First-principles data

Fe2Pt3Co3 (P-4m2, no. 115) was studied in PET-OMat-S (machine-learned potential) (remark: without LO-TO splitting), where its highest phonon wavenumber at q = 0 (without LO–TO splitting) equals 237 1/cm.
LiN3 (R-3m) was studied in PBEsol, where its lowest q = 0 optical phonon frequency ν_opt (minus sign if imaginary) equals 114.1 1/cm, its mean electronic dielectric constant ε_∞ equals 2.830, its static refractive index n(0) averaged over directions equals 1.682 and its refractive index difference n_e − n_o equals 0.566.
Within HSE06, LiBiSe2 (I41/amd, no. 141) is found to have a computed VBM–CBM gap of 0.85 eV.
Within the Wannier-Mott model (on r2SCAN's masses and permittivity), chalcopyrite silver aluminum sulfide (I-42d, no. 122) is found to have a computed E_b of the optical-gap exciton of 0.09 eV.
Within PBEsol, LaB6 (lanthanum hexaboride) (Pm-3m, no. 221) (-2.4% biaxial strain in the (001) plane, other dimensions held) is found to have an electron-phonon resistivity at 300 K of 5.6 uOhm cm. As measured, unstrained LaB6 (simple cubic, CsCl-type, Pm-3m) has a resistivity of 15 μΩ cm (293 K).
Within r2SCAN, FeRh4Al3 (I4/mmm) is found to have a highest magnetic moment on any atom of 3.40 Bohr magnetons, a μ_0M of 0.00 T, a magnitude of the spin polarization at the Fermi level of 0.0 % and a lowest energy among non-FM spin configurations, referenced to FM of -49 meV per magnetic atom.
Within r2SCAN, BaNi2 (P21/m, no. 11) is found to have a magnetic moment of 0.37 μB per atom.
Li4Ca2MgSi2N6 (C2/m, no. 12) was studied in r2SCAN, where its V/N equals 10.7 A^3/atom.
CaF2 (Fm-3m) (+4.5% biaxial strain in the (001) plane, other dimensions held) was studied in PBE0@PBE, where its computed minimum direct energy gap equals 9.815 eV. Experiment gives unstrained CaF2 (Fm-3m) a smallest direct gap of 12.1 eV (far-UV reflectance).
CsCl-type LiPd was studied in r2SCAN, where its mass density equals 7.26 g cm⁻³, its energy relative to competing phases equals 23 meV per atom, its crystal binding energy relative to isolated atoms equals 3.23 eV atom⁻¹ and its D(E_F) equals 0.28 per eV per atom.
In2Al5PAs6 (P1) was studied in HSE06@PBE, where its computed widest gap in the density of states around E_F equals 1.714 eV and its computed gap between the highest occupied and lowest unoccupied levels equals 1.714 eV.
A sheet of WO2 (tungsten dioxide) was studied in r2SCAN, where its VBM depth below vacuum equals 6.66 eV.
Within r2SCAN+rVV10, Cs2BaMgCl6 (Fm-3m, no. 225) is found to have a V/N of 32.3 A^3/atom.
Ba2BiSbO6 (R-3, no. 148) was studied in r2SCAN, where its mass density equals 7.41 g cm⁻³, its energy relative to competing phases equals -50 meV per atom and its crystal binding energy relative to isolated atoms equals 4.83 eV atom⁻¹.
PbBrCl (P4/nmm) was studied in PBEsol (remark: doubtful), where its conduction-band effective mass equals 0.46 m_e.
Within PBEsol, TaC (tantalum carbide) (P-6m2, no. 187) (on the lattice of TaN) is found to have a computed VBM–CBM gap of 0.00 eV.
Within r2SCAN, Cu2O (Pn-3m) (+1% biaxial strain in the (001) plane) is found to have a computed minimum direct energy gap of 0.771 eV. In the lab, unstrained Cu2O (cuprite, Pn-3m) shows a band gap of 2.17 eV (single crystal, 1.2 K, optical absorption).
TlMnF3 (Pm-3m) (+0.75% uniaxial strain along [001]) was studied in TPSS (remark: doubtful), where its directional harmonic mean hole mass ⟨1/m_h*⟩⁻¹ equals 3.131 m_e.
Within PBEsol, the (010) surface of Si4CGe3 (Cm, no. 8) (3.7 Å film) is found to have a VBM depth below vacuum of 5.16 eV.
RaBiO2Br (Cmcm, no. 63) was studied in r2SCAN+rVV10, where its enthalpy of formation equals -2.13 eV atom⁻¹.
K3TlCl4 (Pm-3m, no. 221) was studied in an optimally tuned hybrid with spin-orbit coupling, where its computed VBM–CBM gap equals 4.62 eV.
Within r2SCAN, GeO2 (germanium dioxide) (I-42d, no. 122) is found to have a hole effective mass in the heaviest direction of 5.872 m_e and a splitting between the top two valence bands at the VBM of 0.18 eV.
Within LDA (VWN), hexagonal magnesium diboride (-1.5% uniaxial strain along [11-20], other dimensions held) is found to have a density of states within about 0.2 eV of the Fermi energy of 0.230 states/eV per atom and an avg. Fermi velocity v_F of 8.470 10⁵ m/s.
Tl3NbSe4 (I-43m) was studied in PBE, where its mass density equals 6.52 g cm⁻³, its energy relative to competing phases equals -51 meV per atom and its crystal binding energy relative to isolated atoms equals 3.54 eV atom⁻¹.
CuAlTe2 (copper aluminum ditelluride) (P-4m2, no. 115) was studied in r2SCAN, where its magnetic moment equals 0.00 μB per atom.
GaAl2P3 (I-4m2, no. 119) (+0.8% uniaxial strain along [001]) was studied in PBEsol, where its V/N equals 20.4 A^3/atom.
Within r2SCAN+rVV10, BaSrCa2Te4 (P63/mmc, no. 194) is found to have a mass density of 4.74 g cm⁻³, an energy relative to competing phases of 30 meV per atom and a crystal binding energy relative to isolated atoms of 4.30 eV atom⁻¹.
Within r2SCAN, LiSi5BO12 (Cc, no. 9) is found to have a magnetic moment of 0.00 μB per atom.
CaZn2Sb2 (P-3m1, no. 164) (-0.5% biaxial strain in the (0001) plane) was studied in r2SCAN, where its V/N equals 25.3 A^3/atom. When unstrained CaZn2Sb2 (P-3m1) is measured, the volume is 25.50 Å³/atom (diffraction).
Rb2AgBr3 (Pnma, no. 62) was studied in r2SCAN+rVV10, where its magnetic moment equals 0.00 μB per atom.
MnCr4GeSe8 (F-43m) was studied in r2SCAN, where its highest magnetic moment on any atom equals 4.27 Bohr magnetons, its μ_0M equals 0.64 T and its lowest energy among non-FM spin configurations, referenced to FM equals 21.1 meV per magnetic atom.
TlSbSeS (R3m, no. 160) was studied in PBE, where its mass density equals 6.48 g cm⁻³, its energy relative to competing phases equals 11 meV per atom and its crystal binding energy relative to isolated atoms equals 2.93 eV atom⁻¹.